r2SCAN+rVV10 predicts that Bi2MoO6 (space group I-42m, No. 121) has a computed smallest direct gap of 3.233 eV.

DFT-r2SCAN predicts that ZnInAlS4 (space group I-4) (-1.5% biaxial strain in the (100) plane) has a volume of 22.4 Å³ per atom.

DFT-r2SCAN gives La2Mg17Ru4 (space group I-42m, No. 121) a quadrupole coupling size (Ru) of 144 MHz and a highest NQR line (Ru) of 43.3 MHz.

DFT-r2SCAN predicts that Nb3CTe3 (space group P21/m, No. 11) has an absorption of a small sphere in water (400 to 700 nm) of 14 μm²/μm³ and an absorption of a small sphere in water (700 to 1350 nm) of 6.1 μm²/μm³.

DFT-r2SCAN gives Hf3CSb (space group Cmcm, No. 63) a nearest neighbours (Hf–C) of 2.28 Å and a nearest neighbours (Hf–Sb) of 2.89 Å.

r2SCAN+U+rVV10 predicts that C4H8CoO7 (space group P-1, No. 2) has a formation energy of -0.92 eV per atom.

r2SCAN+SOC predicts that Na[B(OH)3][B3O3F2(OH)2] (space group P-1, No. 2) has a valence spin splitting of 0.00 meV, a valence spin splitting coefficient α of 0.00 eV Å, a conduction spin splitting of 0.00 meV and a conduction spin splitting coefficient α of 0.00 eV Å.

DFT-r2SCAN predicts that La2Zr3Ge4 (space group P21/c, No. 14) has a field gradient Vzz (La) of 8.72 ×10²¹ V/m², a field gradient's asymmetry (La) of 0.42, a quadrupole coupling size (La) of 43.4 MHz and a highest NQR line (La) of 9.14 MHz.

r2SCAN+rVV10 gives Bi2AlS4Cl (space group C2/m, No. 12) a field gradient Vzz (Bi) of -20.8 ×10²¹ V/m², a field gradient's asymmetry (Bi) of 0.76, a quadrupole coupling size (Bi) of 212 MHz, a highest NQR line (Bi) of 33.6 MHz, a field gradient Vzz (Al) of -1.75 ×10²¹ V/m² and a field gradient's asymmetry (Al) of 0.42.

DD-RSH-CAM gives a Ru interstitial defect in tetragonal perovskite lead titanate (remark: further charges may be stable) a zero phonon line (electron capture at charge +2) of 2.09 eV, a relaxation energy (electron capture at charge +2) of 1.13 eV, an emission peak if radiative (electron capture at charge +2) of 0.96 eV and an emission width at 300 K (electron capture at charge +2) of 0.61 eV.

r2SCAN with HSE06 band edges gives N at the O position in ZnGaAlO4 (space group Imma, No. 74) (site 8i at 0.23 0.25 0.02) an emission width at 300 K (electron capture at charge 0) of 0.68 eV.

DFT-PBEsol predicts that orthorhombic CaTiO3 (space group Pnma) has a static dielectric constant of 506.1. In experiments on it, the static permittivity is 330 (25 K, low-frequency dielectric measurement).

PBEsol+DMFT at 600 K with a fixed double counting, paramagnetic gives MnFePd6 (space group P4/mmm, No. 123) a paramagnet's gap by DMFT of 0.0 eV, a largest instantaneous local moment along one axis by DMFT of 4.23 μB and a lasting local moment by DMFT of 4.15 μB.

DFT-r2SCAN gives CrAuAl2 (space group P4/mmm, No. 123) a quadrupole coupling size (Al) of 5.26 MHz and a highest NQR line (Al) of 1.56 MHz.

r2SCAN+SOC predicts that rubidium orthosilicate (space group P-1, No. 2) has a valence spin splitting of 0.00 meV, a valence spin splitting coefficient α of 0.00 eV Å, a conduction spin splitting of 0.00 meV and a conduction spin splitting coefficient α of 0.00 eV Å.

DFT-r2SCAN gives ordered Sn0.25Si0.25Ge0.5 (space group Pm, No. 6) (-1% uniaxial strain along [010]) a lattice constant a of 7.176 Å, a lattice constant b of 4.091 Å, a lattice constant c of 7.188 Å, a density of 4.880 g/cm³, a mean distance to the nearest neighbour of 2.452 Å and a shortest distance from Si to its first shell of neighbours of 2.391 Å.

HSE06+SOC gives holes in Ti(SeO3)2 (space group P21/c) a highest power factor over relaxation time (300 K) of 23 ×10¹⁰ W/(m K² s), a highest power factor over relaxation time (600 K) of 38 ×10¹⁰ W/(m K² s) and a highest power factor over relaxation time (900 K) of 42 ×10¹⁰ W/(m K² s).

DFT-r2SCAN predicts that an α-copper pyroarsenate(021) slab has a surface energy of 0.62 J/m².

Boltzmann equation in PET-MAD, on a structure that the potential relaxed and DFT didn't gives Mg2CdPo3 (space group Cmc21, No. 36) (temperature: 300) a mean lattice thermal conductivity at 300 K by the Boltzmann equation in a learned potential of 3.47 W/(m K), a lattice thermal conductivity in its best direction at 300 K by the Boltzmann equation in a learned potential of 4.05 W/(m K), a lattice thermal conductivity in its worst direction at 300 K by the Boltzmann equation in a learned potential of 2.95 W/(m K), a ratio of the best direction's lattice thermal conductivity to the worst's at 300 K by the Boltzmann equation in a learned potential of 1.37, a mean lattice thermal conductivity with one isotope of each element at 300 K by the Boltzmann equation in a learned potential of 3.49 W/(m K) and a mean width of the phonons, as a share of their frequency, at 300 K by the Boltzmann equation in a learned potential of 1.98 %.

rev-vdW-DF2 gives orthorhombic calcium hydride a lattice constant a of 5.850 Å, a lattice constant b of 3.539 Å and a lattice constant c of 6.733 Å. When it is measured, a = 5.925, b = 3.581, c = 6.776 Å (diffraction, on the paper's own axes).

r2SCAN+U predicts that RaPuCl6 (space group R-3, No. 148) has an electrons per atom (filled shells, Pu 6d) of 2.2, an electrons per atom (filled shells, Pu 5f) of 4.8, a band centre from the valence band top (filled shells, Pu 5f) of -1.46 eV, an electrons per atom (filled shells, Cl 3p) of 5.4 and a band centre from the valence band top (filled shells, Cl 3p) of -1.28 eV.

DFT-r2SCAN predicts that Fr2Na3H5 (space group C2/m, No. 12) has a nearest neighbours (Na–H) of 2.21 Å and a nearest neighbours (Fr–H) of 3.18 Å.

r2SCAN+D4 gives the neutral Cs vacancy in CsLuTe2 (space group R-3m, No. 166) (28-atom cell) a computed widest gap near the Fermi level of 1.750 eV and a computed gap between filled and empty levels of 0.000 eV.

MS-PBEl predicts that BaBiAsB2O7 (space group R3, No. 146) has a volume of 14.0 Å³ per atom.

r2SCAN+SOC gives holes in LuNbO4 (space group P2/c) a Seebeck coefficient at 900 K (doping 1e+18 per cm³) of 827 μV/K, a Seebeck coefficient at 900 K (doping 1e+19 per cm³) of 629 μV/K, a Seebeck coefficient at 900 K (doping 1e+20 per cm³) of 432 μV/K and a Seebeck coefficient at 900 K (doping 1e+21 per cm³) of 244 μV/K.

MACE-MPA-0 (machine-learned potential) predicts that Sn at the Si position in HfNi4Si2 (space group P42/mnm, No. 136) (1 in 8) has a substitution energy of 1.96 eV.

r2SCAN+rVV10 gives the 121Sb nuclear gamma resonance (NGR) spectrum of RbNa2SbBr6 (space group R3, No. 146) an isomer shift against InSb (Sb) of -9.59 mm/s, a quadrupole coupling (Sb) of 0.88 mm/s, a field gradient Vzz (Sb) of -2.00 ×10²¹ V/m² and a field gradient's asymmetry (Sb) of 0.00.

rev-vdW-DF2 gives NbWS2Se2 (space group Pm) (-0.8% biaxial strain in the (001) plane) a density of states within about 0.4 eV of the Fermi level of 0.405 states/eV per atom, an energy relative to the unstrained cell of 2.035 meV/atom and a mean in-plane stress, positive in tension of -1.859 GPa.

r2SCAN+rVV10 predicts that Mg4TaNbN6 (space group C2) has a volume of 12.2 Å³ per atom.

DFT-r2SCAN predicts that SrNi2Ga9 (space group P6/mmm, No. 191) has a states at the Fermi level of 0.34 per eV per atom.

DFT-r2SCAN gives Pd5SnSi (space group P4/mmm) a states at the Fermi level of 0.15 per eV per atom.

HSE06+D3 predicts that ordered Mg3Sb1.5As0.5 (space group P3m1, No. 156) has a volume of 23.3 Å³ per atom.